According to r²SCAN, intermetallic RuCo2Ni (P3m1) has a lattice parameter a of 2.564 Å and a lattice constant c of 8.139 Å.
At the HSE level, cubic Lu2O3 shows a high-frequency dielectric constant ε∞ of 3.61, a refractive index of 1.90, a birefringence of 0.000, a sub-gap reflectivity R of 0.096 and an electronic polarisability of 7.72 Å³ per formula unit. As measured, it has an electronic permittivity of 4 and a refractive index of 1.9.
At the r2SCAN+U level, Ba2CrMoO6 (barium chromium molybdenum oxide) (I4/mmm) shows a root-mean-square displacement of oxygen along the c axis at 298 K of 0.074 Å and an rms vibrational amplitude of oxygen in a direction perpendicular to c at 298 K of 0.075 Å.
According to r²SCAN, intermetallic Y5Co2Zn (I4/mcm) has a magnitude of e²qQ/h at the Zn site of 0.529 MHz and a maximum zinc nuclear quadrupole resonance (NQR) frequency of 0.159 MHz.
At the r2SCAN+U+rVV10 level, CsTiBr3 (cesium titanium bromide) (C2/m) shows an electron density-of-states effective mass of 14 m0, an electron effective density of states (Nc) at room temperature of 1.3e+21 per cm³, a spacing of the two lowest conduction bands in the spin channel of the CBM of 0.00 eV, a valence-band hole effective mass of 14 m0, a hole DOS mass mdh of 10 m0 and a hole effective density of states (Nv) at room temperature of 8e+20 per cm³.
According to GGA-PBEsol, WRu3 (P4/mmm) has a frequency of the lowest Γ-point optical mode (negative values denote imaginary frequencies) of 104.7 cm-1, an ab-plane electron-phonon resistivity at room temperature of 14.51 uOhm cm, a phonon contribution to the c-axis resistivity at room temperature of 22.19 uOhm cm, an electron-phonon coupling constant λ of 0.758 and an average distance an electron travels between collisions at room temperature of 4.360 nm.
At the HSE level, C9H16Cl2NO8Pr (P-1) (remark: 4f levels left out) shows a computed direct band gap of 4.38 eV.
According to r²SCAN, CaMoN2 (calcium molybdenum nitride) (P6_3/mmc) has a Mo 4d PDOS per atom integrated over occupied states of 4.3, a molybdenum 4d band centre (filled states only, valence band top at zero) of -4.41 eV, a N 2p PDOS per atom integrated over occupied states of 4.3 and a nitrogen 2p band centre (filled states only, valence band top at zero) of -4.84 eV.
According to PET-OMAD-S (machine-learned potential), VRu2Zn (P4/mmm) (at 4 GPa) has a frequency of the lowest Γ-point optical mode (negative values denote imaginary frequencies) of 146.3 cm-1.
At the r²SCAN level, HfNbCAs (P-3m1) shows a resistivity–mean free path product along the worst axis of 32.2 ×10⁻¹⁶ Ω m².
According to r²SCAN, Zr4SnC2Bi (P-6m2) has a C 2p PDOS per atom integrated over occupied states of 3.3, a centre of gravity of the occupied C 2p states with respect to the Fermi energy of -3.53 eV, a Bi 6s PDOS per atom integrated over occupied states of 1.7, a centre of gravity of the occupied Bi 6s states with respect to the Fermi energy of -11.73 eV, a Bi 6p PDOS per atom integrated over occupied states of 3.4 and a centre of gravity of the occupied Bi 6p states with respect to the Fermi energy of -3.61 eV.
At the r²SCAN level, ScFeRu2C (P4/mmm) shows a mean Bader atomic volume of scandium of 9.9 Å^3, a mean Bader atomic volume of iron of 11.8 Å^3, a mean Bader atomic volume of ruthenium of 17.4 Å^3 and a mean Bader atomic volume of carbon of 8.2 Å^3.
At the r2SCAN+rVV10 level, C11H11FO2 (P2_1) shows an E_form of -0.22 eV per atom.
According to r2SCAN+rVV10, HfVAt6 (P-31m) has a V/N of 40.0 Å³ per atom.
At the PBE0 level, In2GaAlP3Sb (Cm) shows a computed Eg (direct) of 1.524 eV.
At the HSE level, Ba2HfZrO6 (barium hafnium zirconium oxide) (Fm-3m) shows a computed direct band gap of 4.91 eV, a computed Eg^SOC of 4.86 eV and a computed direct band gap with SOC of 4.86 eV.
At the r²SCAN level, HfTi2Nb3 (P-1) shows a Hf 5d PDOS per atom integrated over occupied states of 3.0, a centre of gravity of the occupied Hf 5d states with respect to the Fermi energy of -1.58 eV, a Ti 3d PDOS per atom integrated over occupied states of 2.8, a centre of gravity of the occupied Ti 3d states with respect to the Fermi energy of -1.20 eV, a Nb 4d PDOS per atom integrated over occupied states of 4.4 and a centre of gravity of the occupied Nb 4d states with respect to the Fermi energy of -1.59 eV.
According to r²SCAN, Fe3InGe2 (P6/mmm) has an E_form of 0.01 eV per atom.
At the r²SCAN level, Er3Fe2Ge3 (erbium iron germanide) (Cmcm) shows a shortest Fe–Ge distance of 2.41 Å and a shortest Er–Ge distance of 2.88 Å.
According to HSEsol, In2B4PSb5 (P3m1) (+1.5% biaxial strain in the (0001) plane) has an average DOS within approximately ±0.4 eV of the Fermi level of 0.271 states/eV per atom.
At the r²SCAN level, ZnBeSi2O6 (Ibam) shows a splitting of the top two valence bands of 0.05 eV.
At the r²SCAN level, CuGaS2 (Pmn21) (remark: without LO-TO splitting) shows a top zone-centre optical mode of 412 cm-1. Measurements on CuGaS2 (chalcopyrite, I-42d) find a highest zone-centre phonon of 372 cm⁻¹ (Raman spectroscopy).
According to r2SCAN + SOC, hole carriers in BaSrZnP2 (barium strontium zinc phosphide) (Cmc2_1) (remark: The undoped crystal's own electrons and holes change the coefficient by 10 μV/K or more up to 10¹⁸ per cm³ at 900 K, and the second set's often at heavier doping and lower temperature too. Those values hang on the gap, and on giving electrons and holes the same relaxation time. r2SCAN usually makes a gap too narrow. HSE06 gives these bands a gap of 1.28 eV) has a thermopower S with 1e+18 carriers/cm³ at 900 K of 551 μV/K, a thermopower S with 1e+19 carriers/cm³ at 900 K of 445 μV/K, a thermopower S with 1e+20 carriers/cm³ at 900 K of 262 μV/K and a thermopower S with 1e+21 carriers/cm³ at 900 K of 114 μV/K.
At the r2SCAN + SOC level, CsYP2Se7 (C2) shows a band gap Eg including spin-orbit coupling (r2SCAN) of 1.57 eV.
At the r²SCAN level, LaRhCuGaSn (P4/nmm) shows a zz component of the La electric-field-gradient tensor in its principal axis system of 0.60 ×10²¹ V/m², an asymmetry parameter η of the La EFG tensor of 0.00, a magnitude of e²qQ/h at the La site of 2.99 MHz, a maximum lanthanum nuclear quadrupole resonance (NQR) frequency of 0.640 MHz, a zz component of the Rh electric-field-gradient tensor in its principal axis system of -3.40 ×10²¹ V/m² and an asymmetry parameter η of the Rh EFG tensor of 0.00.
At the r2SCAN+rVV10 with HSE06 band edges level, strontium-site lithium (Li_Sr) in SrCa2Te3 (strontium calcium telluride) (Immm) (remark: further charges may be stable) shows a trap level Et − Ev (−/0) of 0.13 eV and a trap depth Ec − Et (−/0) of 2.20 eV.
At the r²SCAN level, AgMgPdF6 (silver magnesium palladium fluoride) (C2/c) shows a hull distance of 66 meV per atom, an atomization energy per atom of 3.72 eV per atom and a mass density of 4.69 g/cc.
At the r²SCAN level, CaYRh6B4 (calcium yttrium rhodium boride) (Pmmm) shows a resistivity–mean free path product along the worst axis of 23.4 ×10⁻¹⁶ Ω m² and a spin polarization of the current of 9 %.
At the r²SCAN level, La2PdSiO6 (C2/c) shows a net spin moment of 0.00 Bohr magnetons per atom.
At the r2SCAN+rVV10 level, a film of P3_121 BeF2(01-11) on Fm-3m RbH(100), coincidence cell 2 shows an interfacial work of separation of 0.883 J m⁻², a shortest distance across the interface of 1.42 Å and an interface dipole barrier of 2.26 eV.
At the r2SCAN+rVV10 level, ScPuBr4 (scandium plutonium bromide) (P-1) shows a Br 4p PDOS per atom integrated over occupied states of 5.3 and a bromine 4p band centre (filled states only, valence band top at zero) of -5.15 eV.
At the r²SCAN level, intermetallic CrRh2Au (P4/mmm) shows a Néel transition temperature of 918 K, a mean-field ordering temperature of 1230 K, a Curie–Weiss temperature of -891 K, a width of the magnon spectrum of 352 meV and a maximum spin-wave velocity of 120 km/s.